Computed values

We ran r2SCAN+rVV10 on aluminum oxybromide (AlOBr) in No. 29 and found that its V/N is 19.9 Å3/atom.
We ran MACE-MPA-0 (machine-learned potential) on Ti2IrAl in P4/mmm (remark: doubtful: it relaxed to a cell whose proportions differ from the given one's by over 8%) and found that its V/N is 15.4 Å3/atom.
When Os$_3$Ir$_2$Cu$_3$ in No. 160 is calculated with r2SCAN, the V/N is 13.4 Å3/atom.
We ran PBE on RbTbTe2 in P63/mmc and found that its V/N is 38.2 Å3/atom.
When Na$_9$Sr$_3$Ni$_3$MoF$_{24}$ in No. 1 is calculated with r2SCAN, the V/N is 13.1 Å3/atom.
When TiWCN in No. 123 is calculated with PBEsol, the V/N is 9.8 Å3/atom.
We ran r2SCAN on Mg$_2$Co$_3$Ni in No. 194 and found that its V/N is 13.1 Å3/atom.
We ran r2SCAN+D3(BJ)-ATM on Nb2IrCu in Pmm2 and found that its V/N is 15.3 Å3/atom.
When silver aluminate (AgAlO$_2$) in No. 122 is calculated with PBE, the V/N is 13.1 Å3/atom. Experiment gives AgAlO2 (P63/mmc) a volume of 11.09 Å³/atom (diffraction).
We ran r2SCAN on Mn3O2(SO4)2 in P-1 and found that its V/N is 11.9 Å3/atom.
When Nb$_2$W$_2$C$_3$ in No. 139 is calculated with PBEsol, the V/N is 11.8 Å3/atom.
We ran r2SCAN+rVV10 on Re2O5(SO4)2 in Pbcm and found that its V/N is 12.5 Å3/atom. Experiment gives it a volume of 12.70 Å³/atom (153 K, diffraction).
When Li$_2$EuGeSe$_4$ in No. 121 is calculated with r2SCAN, the V/N is 23.7 Å3/atom.
When RbMnAlF6 in Imma is calculated with r2SCAN+U, the V/N is 14.6 Å3/atom.
When MgV$_6$Sn$_6$ in No. 191 is calculated with r2SCAN, the V/N is 18.4 Å3/atom.
We ran r2SCAN on Mn$_4$Rh in No. 87 and found that its V/N is 14.1 Å3/atom.
When LiBe(CO$_3$)F in No. 9 is calculated with HSE06, the V/N is 11.0 Å3/atom.
When Cd$_2$Pt$_3$O$_8$ in No. 186 is calculated with r2SCAN, the V/N is 12.9 Å3/atom.
We ran r2SCAN+rVV10 on ScBr2F in Immm and found that its V/N is 24.5 Å3/atom.
When CsGaOI2 in Pbcm is calculated with r2SCAN, the V/N is 35.5 Å3/atom.
When iron oxyhydroxide (FeO(OH)) in No. 43 is calculated with r2SCAN+U, the V/N is 8.2 Å3/atom. Experiment gives FeO(OH) (Cmc21) a volume of 9.32 Å³/atom (diffraction).
When LaRu$_2$Si$_2$ in No. 139 is calculated with PBE, the V/N is 18.0 Å3/atom.
We ran r2SCAN on PtTl$_2$ in No. 140 and found that its V/N is 22.6 Å3/atom. In experiments on PtTl2 (I4/mcm), the volume is 21.58 Å³/atom (diffraction).
When Y$_2$SbP in No. 123 is calculated with PBEsol, the V/N is 25.4 Å3/atom.
When FeSnO2F2 in Cmmm is calculated with r2SCAN+U, the V/N is 12.3 Å3/atom.
When TlP in P63mc is calculated with HSE06, the V/N is 27.3 Å3/atom.
We ran PBE0 on BaCa(CO3)2 in P321 and found that its V/N is 13.5 Å3/atom. When it is measured, the volume is 13.41 Å³/atom (diffraction).
When B2 nickel monoaluminide in No. 221 is calculated with r2SCAN, the V/N is 11.7 Å3/atom. In experiments on it, the volume is 11.96 Å³/atom (diffraction).
When Tl$_4$Al$_3$Ge$_3$O$_{12}$Cl in No. 173 is calculated with r2SCAN, the V/N is 17.9 Å3/atom.
When K$_4$OCl$_2$ in No. 12 is calculated with r2SCAN, the V/N is 26.6 Å3/atom.
We ran r2SCAN+rVV10 on Cs$_2$MnCrO$_4$ in No. 82 and found that its V/N is 18.3 Å3/atom.
When D022 titanium trialuminide (at 9 GPa) is calculated with PBEsol, the V/N is 14.5 Å3/atom.